anhydrite III (CaSO4) (P6_222) by r2SCAN → V/N 15 Å^3/atom [lab value: volume = 14.72 Å³/atom (diffraction)]
W8V (I4/mmm) by r2SCAN → density of states at the Fermi energy including spin-orbit interaction 0.34 per eV per atom, cohesive energy with SOC 7.31 eV atom⁻¹
RuCoBiO6 (P312), at 600 K by r²SCAN+U → upper cut-off frequency enclosing 50% of the integrated spectral thermal conductivity κ(ω) 69 cm⁻¹, upper cut-off frequency enclosing 90% of the integrated spectral thermal conductivity κ(ω) 306 cm⁻¹
hexagonal Na3Sb by OFR2 → formation enthalpy -0.5 eV atom⁻¹ [lab value: formation enthalpy = -200 kJ/mol (298 K, thermochemical tables)]
La2Sc3Ga4 (P21/c) by r2SCAN → total magnetic moment per atom 0.0 μB/atom
IrK4O4 (C2/m) by r2SCAN → shear modulus G 18 GPa, modulus of elasticity in tension 45 GPa
BeZnSi2As4 (I-4), Hg substituting for Zn, 1 in 4 by PET-MAD-S 1.6 (machine-learned potential) → ΔE_sub 1.2 eV
CuAl(001)/Au(100) by r²SCAN+rVV10 → interfacial work of separation 3.23 J/m2, minimum interfacial distance 2.53 Å, Φ(CuAl) − Φ(Au) -1.15 eV
Mo3YLiO8 (P3m1) by r²SCAN+U → c_V(298 K) 0.474 J/(g K)
ScInN2 (P3m1) by HSE06 → computed VBM–CBM gap 2.4 eV
CuBaSb (I4_1md) by r²SCAN+rVV10 shifted to the HSE06 gap → refractive index perpendicular to the c axis at 589 nm 4.94, refractive index for 589 nm light polarised parallel to the c-axis 4.68
Sn2AuPtBa (P4/nmm), (001) surface plane, terminated by a half layer of Au, with Sn beneath by r2SCAN → outward shift δz of outer Au atoms with respect to mid-slab -0.51 Å
Mn3Ni4Ge4 (Immm) by r2SCAN → formation enthalpy -0.3 eV atom⁻¹
polar orthorhombic HfO2 (Pca2_1), complex formed by Sc substituting for Hf and Ta substituting for Hf by r2SCAN (remark: some electrons of Sc_Hf–Ta_Hf(-4) may be the host's own) → metastable ε(3-/4-) − E_v 4.57 eV
ZnFe2Si (P4/mmm) by PET-OMat-S (machine-learned potential) → formation enthalpy -0.2 eV atom⁻¹
ScHoO3 (Pnma), (021) surface plane by r2SCAN → γ_surf 1.6 J/m2